Bismuth
First ionisation energy: 7.29 eV

Manganese
First ionisation energy: 7.43 eV

Silver
First ionisation energy: 7.58 eV

Gold
First ionisation energy: 9.23 eV